{"formula": "ordered Hf0.5Ti0.5O2", "sg": "No. 7", "case": "uniaxial [001] strain of +1.5%", "xc": "HSE", "theoretical band gap [eV]": 4.78, "measured": "Hf0.5Ti0.5O2 (orthorhombic, Pbcn): optical gap = 3.42 eV (nanostructure, nanocrystalline sputtered film, allowed indirect transition, optical transmission)"}
{"formula": "ordered HfSn0.5Ge0.5O4", "sg": "No. 65", "case": "(001) in-plane biaxial strain of -0.5%", "xc": "HSE06@PBE", "theoretical band gap [eV]": 3.83}
{"formula": "Hf3Ge2O10", "sg": "P1", "case": "no spin", "xc": "GGA-PBE", "theoretical band gap [eV]": 3.36}
{"formula": "Li2CdSiO4", "sg": "No. 31", "xc": "r²SCAN", "theoretical band gap [eV]": 3.48}
{"formula": "B2AsSb", "sg": "No. 115", "case": "at a pressure of 12 GPa", "xc": "GW (G0W0@PBE)", "theoretical band gap [eV]": 1.16}
{"formula": "MoSeTe", "sg": "No. 160", "xc": "DFT-LDA", "theoretical band gap [eV]": 0.54}
{"formula": "Li3VO4", "sg": "P63mc", "case": "start: r²SCAN", "xc": "GW (G0W0@r2SCAN)", "theoretical band gap [eV]": 7.03, "measured": "Li3VO4 (Pmn21): optical gap = 3.87 eV (single crystal, UV-visible transmission edge)"}
{"formula": "antifluorite Li2Te", "case": "+2.4% strain along the [111] axis, no transverse cell relaxation", "xc": "HSE", "theoretical band gap [eV]": 3.74}
{"formula": "K3NaPt2As4", "sg": "Pc", "xc": "HSE", "theoretical band gap [eV]": 1.10}
{"formula": "rock-salt LiCl", "sg": "Fm-3m", "xc": "HSE06@PBE", "theoretical band gap [eV]": 7.88, "measured": "band gap = 9.4 eV (rock salt, mostly low-temperature values)"}
{"formula": "K2TeI2Cl4", "sg": "No. 87", "xc": "HSE", "theoretical band gap [eV]": 2.45}
{"formula": "AlSb", "sg": "Cmcm", "case": "+3% uniaxial strain along [010]", "xc": "GGA-PBEsol", "theoretical band gap [eV]": 0.00, "measured": "unstrained AlSb (F-43m): band gap = 1.6 eV (300 K)"}
{"formula": "InAlO3", "sg": "Pm-3m", "case": "on the lattice of LaAlO3", "xc": "optB86b-vdW", "theoretical band gap [eV]": 0.00}
{"formula": "NaInSe2", "sg": "R-3m", "case": "+3.6% biaxial strain in the (0001) plane", "xc": "GGA-PBE", "theoretical band gap [eV]": 0.94}
{"formula": "Hg3SnF6", "sg": "R-3", "xc": "rev-vdW-DF2", "theoretical band gap [eV]": 2.12}
{"formula": "PbGaGeH", "sg": "P3m1", "xc": "PW91", "theoretical band gap [eV]": 0.00}
{"formula": "BaBOF3", "sg": "No. 9", "xc": "DD-r2SCANH with spin-orbit coupling", "theoretical band gap [eV]": 11.97}
{"formula": "UAu2Si2", "sg": "I4/mmm", "xc": "GGA-PBE", "theoretical band gap [eV]": 0.00, "measured": "band gap = 0 eV (a metal, no gap)"}
{"formula": "rocksalt SrTe", "sg": "No. 225", "case": "(110) in-plane biaxial strain of +1.2%", "xc": "GW (G0W0@PBE)", "theoretical band gap [eV]": 2.73, "measured": "unstrained SrTe (Fm-3m): smallest direct gap = 3.6 eV (optical spectroscopy)"}
{"formula": "Y2Mo2Co15", "sg": "No. 166", "xc": "r²SCAN", "theoretical band gap [eV]": 0.00}
{"formula": "La3LuO4Cl4", "sg": "I4mm", "xc": "HSE06@PBE", "theoretical band gap [eV]": 6.56}
{"formula": "OsIrP", "sg": "F-43m", "xc": "r²SCAN", "theoretical band gap [eV]": 0.00}
{"formula": "weberite-type La3TaO7", "xc": "r2SCANh", "theoretical band gap [eV]": 4.86, "measured": "band gap = 4.6 eV (orthorhombic weberite)"}
{"formula": "ordered Ge0.5Si0.5As", "sg": "No. 194", "xc": "HSE", "theoretical band gap [eV]": 0.50}